1. monoclinic Li3SbO4 (P2/c, #13), electrons as charge carriers: HSE06 with spin–orbit coupling (S²σ/τ)_max at T = 300 K 3.1 ×10¹⁰ W/(m K² s), (S²σ/τ)_max at T = 600 K 8.4 ×10¹⁰ W/(m K² s), (S²σ/τ)_max at T = 900 K 15 ×10¹⁰ W/(m K² s)
2. Cd3HgTl4Cl4 (I-42m), +2.4% biaxial strain in the (001) plane, other dimensions held: PET-OMat-S (machine-learned potential) lowest optical phonon frequency at Γ (imaginary shown as negative) -70.03 cm⁻¹
3. rhombohedral Fe8NbTi3 (R3m, #160): r2SCAN with spin–orbit coupling orbital moment μL of Nb for spins parallel to the a axis -0.010 μ_B
4. ε-Al8Fe5, paired Al-on-Fe and Fe-on-Al antisites, charge: 0: DFT-r2SCAN formation energy of a close antisite pair 0.39 eV
5. monoclinic PuFe2CsCl8 (C2, #5): r2SCAN+U+rVV10 site-resolved magnetic moment (Fe) 3.45 μ_B, site-resolved magnetic moment (Pu) -4.70 μ_B
6. monoclinic CsLi2O3H3 (P21/m, #11), hole carriers: HSE06 with spin–orbit coupling (remark: The holes are so heavy that they may hop rather than move in bands, which the calculation assumes) (S²σ/τ)_max at T = 300 K 14 ×10¹⁰ W/(m K² s), (S²σ/τ)_max at T = 600 K 16 ×10¹⁰ W/(m K² s), (S²σ/τ)_max at T = 900 K 15 ×10¹⁰ W/(m K² s)
7. monoclinic Sn3Nb2S6Se4 (Cm, #8), 2D slab, 1L: rVV10 cleaving energy 0.37 J/m²
8. tetragonal SnBe2SiAs4 (I-4, #82), -1.6% equibiaxial strain in (110): vdW-DF-cx mean atomic volume 20.2 Å^3/atom
9. orthorhombic SiC (Pmm2, #25): DFT-PBEsol (remark: without LO-TO splitting) maximum zone-center phonon frequency (no LO-TO splitting) 877 cm⁻¹ [experiment: SiC (3-layer polytype, F-43m): highest zone-centre phonon = 795 cm⁻¹ (Raman)]
10. orthorhombic TbTeBr (Pmmn, #59): rev-vdW-DF2 formation enthalpy -1.61 eV/atom
11. Ni7Ga2O10 (P1): r2SCAN+U calculated VBM–CBM gap 2.82 eV
12. tetragonal Al2AuTi (P4/mmm, #123): DFT-r2SCAN incompressibility 137 GPa
13. CeRuB4 (P4/mmm): DFT-r2SCAN formation enthalpy -0.56 eV/atom
14. F-43m ZnS(110) on P-3m1 Mg3Nb6O11(11-20): r2SCAN+rVV10 with HSE06 band edges barrier height for holes going from ZnS to Mg3Nb6O11 -1.10 eV, barrier height for electrons going from Mg3Nb6O11 to ZnS 1.12 eV
15. tetragonal Sc2Ba2P2C (I4/mmm, #139), keeping the Ba2Sc2P2O lattice: HISS density of states within about 0.2 eV of the Fermi energy 0.168 states/eV per atom
16. monoclinic GaInCdO4 (Cm, #8), Cu on the Cd site (Cu_Cd), 1 of 4 replaced: PBEsol+D3(BJ) net magnetic moment of the simulation cell (spin only) 1.059 μ_B, largest local spin magnetic moment μ_spin 0.603 μ_B
17. Co5O8 (P-3m1): r2SCAN+U+rVV10 (remark: the magnetic order is undecided) magnetization M 0.03 μ_B/atom
18. ilmenite SnCdO3, -2.4% equibiaxial strain in (10-10): DFT-PBEsol (remark: without LO-TO splitting) maximum zone-center phonon frequency (no LO-TO splitting) 616 cm⁻¹
19. monoclinic BiBaBO4 (C2/m, #12): DFT-HSE06 mean atomic volume 15.9 Å^3/atom
20. orthorhombic Al3Au4RuCo(010) surface (Cmcm, #63), treated as non-magnetic: DFT-r2SCAN surface energy σ 0.96 J/m²
21. Eu2Sn2O7 (Fd-3m), 119Sn Mössbauer spectrum: DFT-r2SCAN Sn IS vs. CaSnO3 or SnO2 0.12 mm/s, quadrupolar splitting for Sn -0.68 mm/s, EFG Vzz (Sn) 8.22 ×10²¹ V/m², Sn-site field-gradient asymmetry parameter 0.00
22. monoclinic Sn2Pb2Se2STe (Cm, #8), +1% equibiaxial strain in (001): DD-r2SCANH calculated minimum vertical band gap 0.574 eV
23. Ba2ZnRuO6 (Fm-3m): DFT-r2SCAN mean atomic volume 13.1 Å^3/atom
24. monoclinic TiCaKCl6 (C2/c, #15): r2SCAN+U+rVV10 mean local plus induced spin moment per Ti atom 1 μ_B